First-principles data

HSE06 predicts that the (0001) surface of Sr3Mg2Cu2As4 (space group P-3m1) (ending in Mg over As, from the bulk band edges) has a surface electron affinity of 2.0 eV.
r2SCAN gives Ti₁₅CsO₆N₁₂ (space group P3̄1m) (face: (2 -1 4)) a mean surface energy of the equilibrium shape of 0.62 J/m², a share of the equilibrium shape on its main form of face of 62 %, a flatness of the equilibrium shape of 3.78, an elongation of the equilibrium shape of 1, a sphericity of the equilibrium shape of 0.66 and a formation energy of a 5 nm particle of -2.197 eV per atom.
r2SCAN+rVV10 gives BiSnCa (space group Cmcm) a mean Bader basin volume (Ca) of 14.8 Å³, a mean Bader basin volume (Sn) of 32.5 Å³ and a mean Bader basin volume (Bi) of 38.8 Å³.
r2SCAN+rVV10 gives tetragonal SnO₂ (101)/TiO₂ (101) [P4₂/mnm], lattice match 3 a work of separation of 3.31 J/m², a shortest distance across of 1.97 Å and an interface dipole of 0.727 eV.
r2SCAN + spin-orbit coupling predicts that HgAg₂GeTeSe₃ (space group Cm) (remark: The undoped crystal's own electrons and holes change the coefficient by 10 μV/K or more up to 10¹⁹ per cm³ at 300 K, up to 10²⁰ at 600 K and up to 10²⁰ at 900 K, and the second set's often at heavier doping and lower temperature too. Those values, of which some even have their sign reversed, hang on the gap, and on giving electrons and holes the same relaxation time. r2SCAN usually makes a gap too narrow. HSE06 gives these bands a gap of 0.35 eV) has a undoped conductivity over relaxation time (best conducting, 300 K) of 1.0 ×10¹⁸ per Ω m s, a undoped conductivity over relaxation time (best conducting, 600 K) of 2.9 ×10¹⁸ per Ω m s, a undoped conductivity over relaxation time (best conducting, 900 K) of 5.3 ×10¹⁸ per Ω m s, a undoped conductivity over relaxation time (second, 300 K) of 0.43 ×10¹⁸ per Ω m s, a undoped conductivity over relaxation time (second, 600 K) of 1.5 ×10¹⁸ per Ω m s and a undoped conductivity over relaxation time (second, 900 K) of 3.1 ×10¹⁸ per Ω m s.
r2SCAN predicts that Ag3ZnGa7 (space group C2/m) has a field gradient Vzz (Zn) of -3.67 ×10²¹ V/m², a field gradient's asymmetry (Zn) of 0.56, a quadrupole coupling size (Zn) of 10.8 MHz and a highest NQR line (Zn) of 3.08 MHz.
r2SCAN predicts that K₂U₃O₁₄Te₂ (space group P1̄) has a volume of 17 Å³ per atom. In the lab, it shows a volume of 16.63 Å³/atom (diffraction).
HSE06 gives GaPt₅ (space group P6̄2m) a lowest optical phonon at the zone centre (negative if imaginary) of 37.28 cm⁻¹.
r2SCAN+rVV10 with HSE06 band edges predicts that a cubic NaCl (110)/orthorhombic HfGeTe₄ (010) heterostructure has a valence offset (film less substrate) of -3.02 eV and a conduction offset (film less substrate) of 3.02 eV.
r2SCAN gives FeMnHf (space group Imma) a reflectance (450 nm) of 58 %, a reflectance (550 nm) of 60 %, a reflectance (633 nm) of 58 % and a reflectance (650 nm) of 57 %.
LDA gives AlWS₄ (space group Cmmm) ([100]–[001] shear strain: +5.4%) a calculated band gap of 0.0 eV.
B3LYP gives Al₂Cs₂As₂S (space group C2/m) (remark: without LO-TO splitting) a top optical phonon of 371 cm⁻¹.
r2SCAN gives PuTl₃Na₂O₆ (space group C2/m) an energy of formation of -1.7 eV per atom.
DD-r2SCANH predicts that tetragonal ZrO₂ (-1% biaxial strain parallel to (100)) has a calculated band gap of 6.2 eV. Measurements on unstrained ZrO2 (tetragonal, P42/nmc) find a band gap of 5.8 eV.
r2SCAN predicts that Au₅PdCa₈ (space group I4̄) has a states at the Fermi level per eV per atom of its element (Ca 3d) of 0.45, a states at the Fermi level per eV per atom of its element (Pd 4d) of 0.078 and a states at the Fermi level per eV per atom of its element (Au 5d) of 0.033.
r2SCAN + spin-orbit coupling predicts that Ba₅Sb₄ (space group Cmce) (remark: The undoped crystal's own electrons and holes change the coefficient by 10 μV/K or more up to 10¹⁹ per cm³ at 600 K and up to 10²⁰ at 900 K, and the second set's often at heavier doping and lower temperature too. Those values hang on the gap, and on giving electrons and holes the same relaxation time. r2SCAN usually makes a gap too narrow. HSE06 gives these bands a gap of 0.69 eV) has a undoped Seebeck coefficient (c, 300 K) of 357 μV/K, a undoped Seebeck coefficient (c, 600 K) of 185 μV/K and a undoped Seebeck coefficient (c, 900 K) of 98 μV/K.
r2SCAN predicts that PtCo₂Y₅ (space group I4/mcm) has a states at Fermi level with spin-orbit coupling of 0.81 per eV per atom and a cohesive energy with spin-orbit coupling of 4.75 eV/atom.
r2SCAN + spin-orbit coupling gives n-type conduction in grossite Al₄CaO₇ a Seebeck coefficient at 900 K (doping 1e+18 per cm³) of -536 μV/K, a Seebeck coefficient at 900 K (doping 1e+19 per cm³) of -340 μV/K and a Seebeck coefficient at 900 K (doping 1e+20 per cm³) of -158 μV/K.
r2SCAN gives Co₆Fe (space group C2/m) an energy of formation of -0.1 eV per atom.
r2SCAN with HSE06 band edges gives F_O in SnBiSbO₆ (space group P3̄1c) (growth conditions giving the lowest defect formation energy) a formation energy with Fermi level at valence band top (charge +1) of -1.29 eV and a formation energy with Fermi level at valence band top (charge -1) of 4.23 eV.
DD-r2SCANH with spin-orbit coupling predicts that fresnoite-type TiBa₂Ge₂O₈ (space group P4bm) has an excess of the least direct gap over the band gap by DD-r2SCANH of 0.07 eV.
r2SCAN gives NbTa₅C₆ (space group C2/m) a unscreened plasma energy of free electrons of 7.26 eV, a least unscreened plasma energy over polarisations of 7.16 eV, a plasmonic quality −ε1/ε2 at 633 nm of 0.92, a sunlight absorbed by an opaque piece of 31 %, a daylight through a 10 nm film of 46 % and a mean interband ε2 from 800 to 2500 nm of 17.
r2SCAN gives PuDyNa₂O₆ (space group R3) a distance to the next valence band of its spin of 0.01 eV.
LDA predicts that TlTeH (space group P-1) (+1.6% biaxial strain in the (100) plane) has an energy relative to the unstrained cell of 1.235 meV/atom and a mean in-plane stress, positive in tension of 0.302 GPa.